Simulation summary

Q: What does DFT (r2SCAN) give for Sr₂CuGa intermetallic [P2₁/m]?
A: The Cu–Ga nearest-neighbor distance is 2.45 Å and the Sr–Cu nearest-neighbor distance is 3.10 Å.

Task: estimate the r2SCAN+U result for MgMnO₂ (magnesium manganese oxide) [R3̄m].
Answer: stiffness matrix element C11 293 GPa, stiffness matrix element C12 94.4 GPa, stiffness matrix element C13 91.1 GPa, stiffness matrix element C33 325 GPa, stiffness matrix element C44 83.6 GPa and stiffness matrix element C14 -14.7 GPa

Q: What does r2SCAN+rVV10 give for Fr3ZnBr5 [I4/mcm]?
A: The formation enthalpy is -1.72 eV per atom.

Q: What does DFT (r2SCAN) give for Mn₂₂GaB₆ (manganese gallium boride) [Imm2]?
A: The formation enthalpy is -0.15 eV per atom.

Q: What does r2SCAN+rVV10 give for vacancy-ordered double perovskite NbCs₂Cl₆?
A: The spin splitting between the valence band edges is 2.49 eV and the opposite-spin conduction band edge above the CBM is 0.44 eV.

Task: estimate the r2SCAN+rVV10 result for Ga₂Cu₂Te₃Se [C2] (temperature: 600 K).
Answer: median phonon mean free path for heat conduction 69 nm, median vg of heat-carrying phonons 2.1 km s⁻¹ and median τph (heat carriers) 31 ps

Task: estimate the DFT (r2SCAN) result for CaLaRhGa intermetallic [Amm2].
Answer: Fermi-level DOS projected onto Ca 3d orbitals (per eV per Ca atom) 0.39, Fermi-level DOS projected onto La 5d orbitals (per eV per La atom) 0.82, Fermi-level DOS projected onto La 4f orbitals (per eV per La atom) 0.078, Fermi-level DOS projected onto Rh 4d orbitals (per eV per Rh atom) 0.29, Fermi-level DOS projected onto Ga 4s orbitals (per eV per Ga atom) 0.025 and Fermi-level DOS projected onto Ga 4p orbitals (per eV per Ga atom) 0.63

Q: What does r2SCAN+rVV10 give for SrBi₃ intermetallic [Pm3̄m]?
A: The density of states at the Fermi level is 0.42 per eV per atom.

Task: estimate the r2SCAN+SOC result for HfFe4B [P6/mmm].
Answer: magnetization due to electron spin 1.29 T

Q: What does DFT (r2SCAN) give for the point defect Liᵢ in amorphous Hf₁₆.₆₇Si₁₆.₆₇O₆₆.₆₇ (site-averaged) (remark: the same calculation in HSE06 failed its lab check; a learned potential made the glass)?
A: The (+1/0) donor level above the valence band is 4.19 eV.

Q: What does DFT (r2SCAN) give for Sr₂AgB₂O₆ [C2/m]?
A: The pressure derivative of the band gap is 11.8 meV/GPa, the calculated band gap volume deformation potential is -0.82 eV, the calculated aV (lowest direct gap) is -0.72 eV, the volume dependence of the magnetic moment, ∂ln m/∂ln V is -0.39 and the B is 69.8 GPa.

Q: What does DFT (r2SCAN) give for TlRuS₂O₈ [R3̄]?
A: The Tl-site Vzz is 6.89 ×10²¹ V/m², the asymmetry parameter of the electric field gradient at Tl is 0.00, the Ru-site Vzz is 17.9 ×10²¹ V/m², the asymmetry parameter of the electric field gradient at Ru is 0.00, the modulus of the ruthenium nuclear quadrupole coupling e²Qq/h is 199 MHz and the Ru NQR frequency ν_NQR (highest line) is 59.7 MHz.

Task: estimate the hybrid DFT (HSE06) result for the (101) surface of Ba₂HfS₄ (barium hafnium sulfide) [I4/mmm] (outermost layer a half-occupied layer of S, subsurface Ba, from the bulk band edges).
Answer: E_vac − E_CBM 3.60 eV

Task: estimate the DFT (r2SCAN) result for Ba₂PdO₃ (barium palladium oxide) [Immm].
Answer: stiffness matrix element C44 45.1 GPa, stiffness matrix element C55 33.2 GPa and stiffness matrix element C66 41.3 GPa

Q: What does DFT (r2SCAN) give for Zr3Mo [Imm2]?
A: The bulk modulus B0 is 112 GPa.

Task: estimate the r2SCAN+SOC result for holes in CsCu2Sc3Te6 [C2/m] (remark: The undoped crystal's own electrons and holes change the coefficient by 10 μV/K or more up to 10¹⁹ per cm³ at 300 K, up to 10¹⁹ at 600 K and up to 10²⁰ at 900 K, and the second set's often at heavier doping and lower temperature too. Those values hang on the gap, and on giving electrons and holes the same relaxation time. r2SCAN usually makes a gap too narrow. HSE06 gives these bands a gap of 0.47 eV).
Answer: thermoelectric power (TEP) at 300 K with doping of 1e+18 per cubic centimetre 91 μV/K, thermoelectric power (TEP) at 300 K with doping of 1e+19 per cubic centimetre 148 μV/K and thermoelectric power (TEP) at 300 K with doping of 1e+20 per cubic centimetre 51 μV/K

Q: What does DFT (r2SCAN) give for PdSbO4 [I41md]?
A: The ωp is 1.60 eV, the r.m.s. Fermi speed is 3.15 ×10⁵ m/s, the figure of merit ρ0λ is 61.8 ×10⁻¹⁶ Ω m², the ħω_p,min is 1.58 eV, the largest intraband plasma frequency is 1.62 eV and the figure of merit ρλ along the optimal transport axis is 56.8 ×10⁻¹⁶ Ω m².

Q: What does r2SCAN+rVV10 with HSE06 band edges give for the point defect Moᵢ in 2H-molybdenum ditelluride?
A: The (+2/+1) double donor level above the valence band is 0.46 eV, the (+2/+1) double donor level below the conduction band is 0.73 eV, the (+1/0) donor level above the valence band is 0.85 eV, the (+1/0) donor level below the conduction band is 0.33 eV, the (0/-1) acceptor level above the valence band is 0.99 eV and the (0/-1) acceptor level below the conduction band is 0.20 eV.

Task: estimate the DFT (r2SCAN) result for HfMnNiAl₅ intermetallic [I4mm].
Answer: stiffness matrix element C11 182 GPa, stiffness matrix element C12 71.7 GPa, stiffness matrix element C13 91.2 GPa, stiffness matrix element C33 185 GPa, stiffness matrix element C44 105 GPa and stiffness matrix element C66 57.9 GPa

Task: estimate the HISS result for ScBa₂SbO₆ [Fm3̄m].
Answer: calculated width of the largest electronic gap close to EF 6.349 eV and calculated electronic gap between occupied and empty levels 6.349 eV
As measured, it has a band gap of 4.2 eV (powder, diffuse reflectance).

Task: estimate the DFT (r2SCAN) result for Ag₂Zn₂F₇ (silver zinc fluoride) [Fd3̄m].
Answer: calculated band gap 0.00 eV

Q: What does optB86b-vdW give for niobium dioxide [P2₁/c]?
A: The crystallographic density Dx is 5.84 g/cm³, the signed distance to the hull of all other phases (positive above) is 15 meV per atom and the electronic DOS g(EF) is 0.45 per eV per atom.
In experiments on NbO2 (tetragonal, I41/a), the density is 5.9 g/cm³ (theoretical density).

Task: estimate the hybrid DFT (HSE06) result for MgTaF₆ (magnesium tantalum fluoride) [P1̄].
Answer: calculated band gap 2.32 eV

Q: What does DFT (r2SCAN) give for LaPd₄Au₂ intermetallic [I4/mmm]?
A: The real permittivity ε′ at 633 nm is -2.0 and the imaginary dielectric function ε2(633 nm) is 19.

Task: estimate the DFT (PBEsol) result for Sr2Pd2Ag [C2/c].
Answer: lowest optical phonon frequency at Γ (imaginary shown as negative) 61.06 cm⁻¹

Q: What does DFT (r2SCAN) give for Ti₂Si (titanium silicide) [Pnma]?
A: The volume dependence of the magnetic moment, ∂ln m/∂ln V is 5.21 and the B is 140 GPa.

Task: estimate the DFT (PBEsol) result for Ti₃MnFe₂ intermetallic [P4/mmm].
Answer: cell volume per atom 12.5 Å³/atom

Q: What does r2SCAN+SOC give for electrons in the conduction band of CaMg₂ZnF₈ (calcium magnesium zinc fluoride) [Cmmm]?
A: The thermoelectric power (TEP) at 900 K with doping of 1e+18 per cubic centimetre is -562 μV/K, the thermoelectric power (TEP) at 900 K with doping of 1e+19 per cubic centimetre is -365 μV/K and the thermoelectric power (TEP) at 900 K with doping of 1e+20 per cubic centimetre is -178 μV/K.

Q: What does N12-SX give for the (112̄0) surface of MgBe₂Zn₂S₅ (magnesium beryllium zinc sulfide) [R3m] (slab thickness = 7.3 Å)?
A: The calculated band gap is 4.29 eV.

Q: What does DFT-LDA give for ZrTiSi2 [Pmm2] (at 6 GPa)?
A: The DOS near EF (about ±0.4 eV) is 0.563 states/eV per atom.

Q: What does HISS give for Cs2Ca2H2ClF3 [Fmmm] (remark: doubtful: the cell and its end members may not have kept one structure)?
A: The mixing energy relative to CsCaHF₂ and CsCaHCl₂ in the P4/mmm structure is 34.53 meV per atom.

Task: estimate the PBEsol+DMFT at 600 K, paramagnetic result for BaRuO₄ (barium ruthenium oxide) [I4₁/a] (double counting: following, bands: pbesol, kelvin: 600).
Answer: energy gap from paramagnetic DMFT 0.5 eV, DMFT local moment m_loc on long timescales 1.28 Bohr magnetons and instantaneous local moment (DFT+DMFT) 1.961 Bohr magnetons